First-principles data

Crystal, Symmetry, System, Functional, Remark, Result, expt.
LaNi3As2, "C2/m, monoclinic", -, DFT-r2SCAN, -, interband ε2 (3 eV) 9.6; interband ε2 (5 eV) 8.4, -
SrMgZnGa2, "I-4m2, tetragonal", -, DFT-r2SCAN, -, field gradient Vzz (Ga) -1.30 ×10²¹ V/m²; field gradient's asymmetry (Ga) 0.67; quadrupole coupling size (Ga) 5.38 MHz; highest NQR line (Ga) 2.88 MHz, -
BaSn3S4, "Pm, monoclinic", -, r2SCAN+rVV10 and r2SCAN, signs depend on the cell's orientation, piezoelectric stress coefficient (e31) -0.29 C/m²; piezoelectric stress coefficient (e32) 0.29 C/m²; piezoelectric stress coefficient (e33) 0.22 C/m²; piezoelectric stress coefficient (e35) 0.13 C/m², -
Hg2CdSe3, Cc, -, GW (G0W0@HSE06), -, computed band gap 0.47 eV, -
Rb3ScCl6, "Fm-3m, cubic", -, r2SCAN+rVV10, -, mean Bader charge (Rb) 0.89 e; mean Bader charge (Sc) 2.02 e; mean Bader charge (Cl) -0.78 e, -
YbBr2 (ytterbium(II) bromide), "Pbca, orthorhombic", -, r2SCAN+rVV10, -, highest phonon frequency 169 cm-1; highest longitudinal phonon frequency at gamma 169 cm-1; mean phonon frequency 96 cm-1; Debye temperature of the mean phonon frequency 184 K; widest phonon gap 0 cm-1; zero point energy 17.8 meV/atom, -
C3H12BN (trimethylamine borane), "P21/c, monoclinic", -, r2SCAN+rVV10, -, volume 7.9 Å³ per atom, "volume 8.49 Å³/atom (93 K, diffraction)"
LiEu4(CN2)3I3, "P63/mmc, hexagonal", -, r2SCAN shifted to the HSE06 gap, -, refractive index at long wavelengths 2.08; electronic permittivity 4.34; refractive index at 589 nm 2.22; birefringence at long wavelengths 0.132; birefringence at 589 nm 0.121; onset of direct absorption at 1 per μm 2.30 eV, -
SrNiTeO6, "P312, trigonal", -, r2SCAN+U, -, mean on site force constant (Sr) 102 N/m; mean on site force constant (Ni) 572 N/m; mean on site force constant (Te) 719 N/m; mean on site force constant (O) 246 N/m, -
Y2Mo3O12 (yttrium molybdate), "P-421m, tetragonal", -, DFT-r2SCAN, -, strongest infrared line 859 cm-1; strongest infrared line's intensity 3692 km/mol; total infrared intensity 14389 km/mol; highest polar longitudinal frequency 1006 cm-1, -
AlB2 (10-11) on top of cubic BN (110), -, -, r2SCAN+rVV10, this method failed a lab check: work of separation, work of separation 1.65 J/m², -
BiNiO(AsO4), "P-1, triclinic", "(001)-oriented surface, terminated by a half-occupied layer of BiO over a half-occupied layer of BiO and O", r2SCAN+U, -, outer atoms move out from slab middle (Bi) -0.61 Å; outer atoms move out from slab middle (O) -0.27 Å, -
HfIr3B4, "P63/m, hexagonal", -, DFT-r2SCAN, -, permittivity at 633 nm (ε1) 17; permittivity at 633 nm (ε2) 18, -
MnRhAs, "Pnma, orthorhombic", -, DFT-r2SCAN, -, site moments (Mn) 3.91 μB; site moments (Rh) -0.05 μB; site moments (As) -0.08 μB, "MnRhAs (hexagonal Fe2P-type, P-62m): ordered moment 3.55 μB (for Mn, 6 K, neutron diffraction)"
Nb4V2Mo3(0001) surface, "P-3m1, trigonal", 16.3 Å slab, r2SCAN+SOC, -, density of states within about 0.2 eV of the Fermi level 0.893 states/eV per atom, -
Mn2Ni9In, "P4/mmm, tetragonal", -, DFT-r2SCAN, -, reflectance (450 nm) 57 %; reflectance (550 nm) 62 %; reflectance (633 nm) 62 %; reflectance (650 nm) 62 %, -
Ba3Dy2O5Cl2, "I4/mmm, tetragonal", -, DFT-r2SCAN, has imaginary modes; without LO-TO splitting, highest zone-center phonon frequency 692 cm⁻¹, -
Hf3Au4, "I4/mmm, tetragonal", -, DFT-r2SCAN, -, electrons outside the atoms per formula unit 0.10, -
tetragonal double perovskite Sr2GaSbO6, -, Mg atom occupying a Ga lattice site (MgGa), r2SCAN with HSE06 band edges, further charges may be stable, emission width at 300 K (electron capture at charge 0) 0.58 eV, -
K2InBr5, "C2, monoclinic", -, DFT-HSE06, -, lowest optical phonon at the zone centre (negative if imaginary) 28.43 cm⁻¹, -
ilmenite-type zinc metatitanate, -, -, DFT-HSE06, -, computed band gap 4.75 eV, band gap 3.1 eV
Ge (germanium), -, complex formed by an O interstitial defect and a substitutional P atom (O_{i}–P_{Ge}), DFT-HSE06, -, binding energy (positive if they attract) (Fermi level at the valence band's top) 0.53 eV; binding energy (positive if they attract) (Fermi level at mid-gap) 0.53 eV; binding energy (positive if they attract) (Fermi level at the conduction band's bottom) 0.53 eV; binding energy (positive if they attract) (between neutral defects) 0.53 eV, -
LaHfTaO6, "P-31c, trigonal", -, DFT-r2SCAN, -, rms displacement along one axis at 0 K (La) 0.036 Å; rms displacement along one axis at 0 K (Hf) 0.030 Å; rms displacement along one axis at 0 K (Ta) 0.029 Å; rms displacement along one axis at 0 K (O) 0.057 Å, -
1T-TiTe2, P-3m1, -, r2SCANh, -, lattice constant a 3.807 Å; lattice constant c 6.924 Å, a = 3.766 Å (CdI2 type)